Calculated properties

Compound	Symmetry	Theory	Remark	Result	expt.
calcium manganese iron oxide Ca$_4$MnFe$_3$O$_{10}$	P2$_1$/c	r2SCAN+U	-	calculated direct band gap 1.53 eV	-
Na2HgZnBr6	R32	r2SCAN+rVV10	-	calculated direct band gap 2.88 eV; calculated electronic band gap E$_g$ with SOC included 2.79 eV	-
Tl$_2$Ni(SeO$_4$)$_2$·6H$_2$O	P2$_1$/c	HSE06	-	calculated direct band gap 5.36 eV; calculated electronic band gap E$_g$ with SOC included 5.17 eV	-
intermetallic K$_2$Ga$_3$	I4/mmm	HSE06	-	calculated direct band gap 0.86 eV; calculated electronic band gap E$_g$ with SOC included 0.72 eV	-
Si15O8N14	Pc	HSE06	-	calculated direct band gap 4.98 eV	-
AsLaSSr	R3m	HSE06	-	calculated direct band gap 1.59 eV	-
Br$_6$GeKSc	P$\bar{3}$1c	HSE06	-	calculated direct band gap 3.83 eV; calculated electronic band gap E$_g$ with SOC included 3.79 eV	-
RbCr3O5	C2/m	HSE06	-	calculated direct band gap 4.18 eV	-
calcium titanium oxide Ca$_2$TiO$_4$	Pbam	HSE06	-	calculated direct band gap 4.41 eV; ρ$_{calc}$ 3.77 g/cm3; ΔE vs. competing phases 73 meV/atom	-
magnesium zinc oxide Mg$_2$ZnO$_3$	P$\bar{3}$m1	HSE06	-	calculated direct band gap 5.14 eV	-
nickel neptunium oxide NiNp$_3$O$_{10}$	P$\bar{1}$	r2SCAN	-	calculated direct band gap 1.24 eV; calculated electronic band gap E$_g$ with SOC included 0.89 eV	-
C$_{12}$H$_{11}$BrO$_4$S	P$\bar{1}$	HSE06	-	calculated direct band gap 4.41 eV; calculated electronic band gap E$_g$ with SOC included 4.28 eV	-
thallium thulium scandium sulfide Tl$_3$Tm$_2$ScS$_6$	C2/m	HSE06	4f levels left out	calculated direct band gap 2.36 eV; calculated electronic band gap E$_g$ with SOC included 1.57 eV; calculated minimum direct band gap with spin-orbit coupling 2.16 eV	-
zinc iridium niobium oxide ZnIrNbO$_6$	P4$_2$nm	r2SCAN	-	calculated direct band gap 0.36 eV	-
chromium orthovanadate	P2/c	HSE06	-	calculated direct band gap 2.26 eV	-
Ga$_2$O$_{18}$Se$_6$Zn$_3$	P2$_1$/c	HSE06	-	calculated direct band gap 5.65 eV; calculated electronic band gap E$_g$ with SOC included 5.58 eV	-
TlTbCdCl6	P-31c	HSE06	4f levels left out	calculated direct band gap 4.65 eV; calculated electronic band gap E$_g$ with SOC included 4.61 eV; calculated minimum direct band gap with spin-orbit coupling 4.61 eV	-
potassium stannate	Pnma	HSE06	-	calculated direct band gap 3.95 eV; calculated electronic band gap E$_g$ with SOC included 3.96 eV; ρ$_{calc}$ 3.84 g/cm3; ΔE vs. competing phases -21 meV/atom	density = 3.83 g/cm³ (X-ray density, X-ray diffraction)
ordered Sb$_2$Se$_{1.5}$S$_{1.5}$	P2$_1$/m	HSE06	-	calculated direct band gap 1.64 eV; calculated electronic band gap E$_g$ with SOC included 1.48 eV	Sb2Se1.5S1.5 (alloy, Pnma): band gap = 1.33 eV (nanostructure, optical absorption)
half-Heusler PbPdZr	-	HSE06	-	calculated direct band gap 1.39 eV	-
NbOICl2	C2	HSE06	-	calculated direct band gap 2.14 eV; calculated electronic band gap E$_g$ with SOC included 2.04 eV; calculated minimum direct band gap with spin-orbit coupling 2.05 eV	-
metaarsenous acid	Pna2$_1$	r2SCAN+rVV10	-	calculated direct band gap 4.15 eV	-
Mg2ZnTe3	Cc	HSE06	-	calculated direct band gap 2.85 eV; calculated electronic band gap E$_g$ with SOC included 2.56 eV; ρ$_{calc}$ 4.28 g/cm3; ΔE vs. competing phases 11 meV/atom	-
zinc monoantimonide	P2$_1$/c	HSE06	-	calculated direct band gap 0.54 eV; calculated electronic band gap E$_g$ with SOC included 0.48 eV; calculated minimum direct band gap with spin-orbit coupling 0.48 eV	ZnSb (orthorhombic, Pbca): band gap = 0.56 eV (0 K)